[PET-OMAD-S (machine-learned potential)] Li4HI3 in Pm-3m: volume = 23.3 Å³/atom
[DFT-HSE06] calcium metaniobate in P-3: electronic permittivity = 3.87, lowest optical vibration at Γ = 130 cm⁻¹, highest vibration at Γ, with the longitudinal shift = 820 cm⁻¹
[anisotropic Eliashberg theory in r2SCAN] Nb7Se2 in I4/mmm: superconducting temperature by anisotropic Eliashberg theory in r2SCAN = 5.4 K
[PET-OMat-S (machine-learned potential)] In2AlN3 in I-4m2, +2.4% uniaxial strain along [001]: mean lattice thermal conductivity at 300 K = 63.37 W/(m K), lattice thermal conductivity across the c axis at 300 K = 72.68 W/(m K), mean lattice thermal conductivity at 300 K with a single isotope of each element = 63.88 W/(m K)
[r2SCANh] CuLaSrH6 in Cm: net magnetic moment = 0.00 μB/atom
[DFT-PBE] CoSr2H5 in P4/nmm: computed least direct gap = 0.31 eV
[DFT-r2SCAN] PtK2H2 in I4/mmm: net magnetic moment = 0.00 μB/atom
[rev-vdW-DF2] Pd3Pb in Pm-3m: volume = 17.4 Å³/atom; vs experimental value: volume 16.16 Å³/atom (diffraction)
[DFT-r2SCAN] BaGeTeS in Pmn21: formation energy = -1.16 eV/atom
[DFT (LDA)] AlIn2P2As in I-4m2: volume = 23.8 Å³/atom
[DFT-PBEsol] rutile SnO2 in P42/mnm: lowest optical phonon at the zone centre (negative if imaginary) = 102.1 cm⁻¹
[DFT-r2SCAN] Ni4USi in Cmmm, no spin: density = 10.66 g/cm³, cohesive energy = 5.20 eV/atom, states at Fermi level = 0.999 per eV per atom
[DFT-r2SCAN] Ga3O7P in R3m: density = 4.81 g/cm³, energy above competing phases = -2 meV/atom, cohesive energy = 5.10 eV/atom; vs experimental value: density 4.843 g/cm³ (trigonal, calculated from X-ray cell)
[DFT-PBEsol] alpha-nickel(II) sulfide: resistivity from phonons at 300 K (in the basal plane) = 52.29 μΩ cm, resistivity from phonons at 300 K (along c) = 28.34 μΩ cm, electron-phonon coupling constant λ = 0.769, electrons' mean free path at 300 K = 3.081 nm
[r2SCAN+rVV10] PtOsZr2Sb2 in P-4m2: formation energy = -0.92 eV/atom
[r2SCAN+rVV10] RbScTe4 in P4/nbm: lowest optical vibration at Γ = 54 cm⁻¹, highest vibration at Γ, with the longitudinal shift = 219 cm⁻¹